Simulation summary

[HSE06 hybrid DFT] arsenic pentoxide [C2/c, no. 15]: calculated minimum vertical gap between the valence and conduction bands = 4.42 eV, theoretical density = 4.45 g/cm3, signed distance to the hull of all other phases (positive above) = 82 meV atom⁻¹; vs experiment: As2O5 (phase not stated): density 4.32 g/cm³ (amorphous powder)
[r2SCAN+rVV10] AlIn₂LaSe₆ [C2/c, no. 15]: calculated minimum vertical gap between the valence and conduction bands = 1.74 eV
[r2SCAN meta-GGA] NaInW2O8 [P2/c]: calculated minimum vertical gap between the valence and conduction bands = 3.75 eV, calculated band-gap energy (incl. SOC) = 3.69 eV
[HSE06 hybrid DFT] Ni6V2O9 [P-1]: calculated minimum vertical gap between the valence and conduction bands = 3.01 eV, theoretical density = 6.09 g/cm3, signed distance to the hull of all other phases (positive above) = 40 meV atom⁻¹
[r2SCAN meta-GGA] Ga₂CaAs₂ [P2/m, no. 10]: calculated minimum vertical gap between the valence and conduction bands = 0.80 eV
[r2SCAN meta-GGA] CuLa₂SrO₅ [Pnma, no. 62]: calculated minimum vertical gap between the valence and conduction bands = 1.60 eV
[r2SCAN+rVV10] HfAg₂I₈ [C2/m, no. 12]: calculated minimum vertical gap between the valence and conduction bands = 1.29 eV, calculated band-gap energy (incl. SOC) = 1.14 eV
[HSE06 hybrid DFT] monoclinic bismuth scandate: calculated minimum vertical gap between the valence and conduction bands = 3.99 eV
[GW (G₀W₀@r2SCAN)] strontium magnesium tantalate [P3̄m1, no. 164]: calculated minimum vertical gap between the valence and conduction bands = 5.84 eV, VBM quasiparticle weight Z = 0.77, quasiparticle weight at the conduction band minimum = 0.82, calculated band-gap energy (incl. SOC) = 5.51 eV, calculated smallest same-k valence-to-conduction gap with SOC = 5.76 eV
[HSE06 hybrid DFT] orthorhombic perovskite strontium zirconate [Pnma, no. 62]: calculated minimum vertical gap between the valence and conduction bands = 5.35 eV, calculated band-gap energy (incl. SOC) = 5.31 eV
[r2SCAN meta-GGA] Li5CoN3 [Imm2]: calculated minimum vertical gap between the valence and conduction bands = 0.52 eV
[r2SCAN+U] URbO₃ [Pm3̄m, no. 221]: calculated minimum vertical gap between the valence and conduction bands = 2.44 eV
[HSE06+D3] ordered CuInSe₁.₅S₀.₅ [C2, no. 5]: calculated minimum vertical gap between the valence and conduction bands = 1.06 eV, calculated band-gap energy (incl. SOC) = 1.00 eV, theoretical density = 5.67 g/cm3, signed distance to the hull of all other phases (positive above) = 1 meV atom⁻¹; vs experiment: CuInSe1.5S0.5 (alloy, I-42d): band gap 1.0 eV (film, spray pyrolysis); CuInSe1.5S0.5 (alloy, I-42d): band gap 1.1 eV (film, 295 K, optical transmission)
[DFT-LDA] 2H-tin disulfide: calculated minimum vertical gap between the valence and conduction bands = 1.57 eV; vs experiment: smallest direct gap 2.88 eV (CdI2 type, single crystal, forbidden direct transitions, optical absorption)
[HSE06 hybrid DFT] Pu₃Tl₂LiO₁₂ [R3̄m, no. 166]: calculated minimum vertical gap between the valence and conduction bands = 2.32 eV
[HSE06 hybrid DFT] V2O3(SO4)2 [P21/c]: calculated minimum vertical gap between the valence and conduction bands = 3.82 eV
[HSE06 hybrid DFT] Pr₃NaGe₄O₁₃ [P1̄, no. 2] (remark: 4f levels left out): calculated minimum vertical gap between the valence and conduction bands = 5.28 eV
[QSGW with the vertex] SrSeO4 [P21/c], on the r2SCAN structure: calculated minimum vertical gap between the valence and conduction bands = 8.36 eV
[HSE06 hybrid DFT] BaSrNBr [R-3m]: calculated minimum vertical gap between the valence and conduction bands = 2.38 eV, calculated band-gap energy (incl. SOC) = 2.37 eV
[HSE06 hybrid DFT] PtSbAs [Pca21]: calculated minimum vertical gap between the valence and conduction bands = 0.82 eV, theoretical density = 10.78 g/cm3, signed distance to the hull of all other phases (positive above) = 25 meV atom⁻¹
[r2SCANh] VPdCuO₆ [P4̄2₁m, no. 113]: calculated minimum vertical gap between the valence and conduction bands = 0.69 eV, theoretical density = 5.95 g/cm3, signed distance to the hull of all other phases (positive above) = 140 meV atom⁻¹
[HSE06 hybrid DFT] ordered Mg₀.₂₅Zn₀.₇₅S [I4̄2m, no. 121]: calculated minimum vertical gap between the valence and conduction bands = 3.56 eV, theoretical density = 3.51 g/cm3, signed distance to the hull of all other phases (positive above) = 13 meV atom⁻¹; vs experiment: Mg0.25Zn0.75S (alloy, P63mc): band gap 3.95 eV (film, 300 K, optical transmission)
[HSE06 hybrid DFT] Na2PaPo3 [C2/m]: calculated minimum vertical gap between the valence and conduction bands = 2.05 eV
[HSE06 hybrid DFT] Cu2WTe4 [I-42m]: calculated minimum vertical gap between the valence and conduction bands = 1.23 eV